Simulation summary

Q: What does DFT (PBEsol) give for Cu2CoCl4 (I-42m)?
A: The atomic volume is 20.3 A^3/atom.

Task: estimate the r2SCAN+rVV10 result for Fr2NaCmBr6 (Fm-3m).
Answer: atomic volume 36.7 A^3/atom

Task: estimate the r2SCAN+rVV10 result for Ag3CsHfS4 (P-43m).
Answer: atomic volume 29.0 A^3/atom

Q: What does DFT (r2SCAN) give for MgRh6As4 (P-6m2)?
A: The atomic volume is 15.2 A^3/atom.
Measurements on it find a volume of 15.03 Å³/atom (diffraction).

Q: What does r2SCAN+rVV10 give for BaCs4S12U3 (Im-3m)?
A: The atomic volume is 30.2 A^3/atom.

Task: estimate the DFT (r2SCAN) result for NiSb4Sr3Zn2 (P-1).
Answer: atomic volume 28.1 A^3/atom

Q: What does DFT (PBEsol) give for CaGeSr (F-43m)?
A: The atomic volume is 33.1 A^3/atom.
In the lab, CaGeSr (Pnma) shows a volume of 30.77 Å³/atom (diffraction).

Task: estimate the DFT (r2SCAN) result for Mg2N6Ti3V (P2/c).
Answer: atomic volume 9.6 A^3/atom

Q: What does PET-OMat-S (machine-learned potential) give for Cd3SSe3Sn (R3m)?
A: The atomic volume is 24.0 A^3/atom.

Q: What does DFT (r2SCAN) give for Pd3Sc2 (Cmcm)?
A: The atomic volume is 17.1 A^3/atom.

Task: estimate the r2SCAN+U+rVV10 result for CuLuO3 (Pnma).
Answer: atomic volume 10.4 A^3/atom

Q: What does SevenNet-l3i5 (machine-learned potential) give for C6CrSi4W (P3m1) ((0001)-plane biaxial strain: +0.8%)?
A: The atomic volume is 11.1 A^3/atom.

Task: estimate the DFT (r2SCAN) result for TaRh2 (I41/amd).
Answer: atomic volume 14.9 A^3/atom

Task: estimate the PET-OMAD-S (machine-learned potential) result for BCGa2Nb4 (P-3m1).
Answer: atomic volume 14.5 A^3/atom

Q: What does SevenNet-0 (machine-learned potential) give for NbO6Pb2Zr (R3m)?
A: The atomic volume is 14.6 A^3/atom.

Task: estimate the DFT (r2SCAN) result for Os7Si6U4 (Im-3m).
Answer: atomic volume 16.3 A^3/atom

Q: What does DFT (r2SCAN) give for HfNi2P4Pd2Zr2 (Pm)?
A: The atomic volume is 15.7 A^3/atom.

Task: estimate the DFT (r2SCAN) result for AgCl6Mo (R-3) (+1% uniaxial deformation along [1-100]).
Answer: atomic volume 23.9 A^3/atom

Q: What does r2SCAN+U give for Ca2MnO6Ti (P2_1/c)?
A: The atomic volume is 10.8 A^3/atom.

Q: What does DFT (r2SCAN) give for CdMoO8SrW (I-4)?
A: The atomic volume is 13.5 A^3/atom.

Q: What does DFT (r2SCAN) give for Al12Tc (Im-3)?
A: The atomic volume is 16.1 A^3/atom.

Q: What does r2SCAN+rVV10 give for Sb2SnTe (R3m)?
A: The atomic volume is 31.7 A^3/atom.

Q: What does DFT (r2SCAN) give for CsK2In2I5 (C2/m)?
A: The atomic volume is 46.6 A^3/atom.

Task: estimate the r2SCAN+D3(BJ) result for Ga2SeTe (P2/m).
Answer: atomic volume 27.6 A^3/atom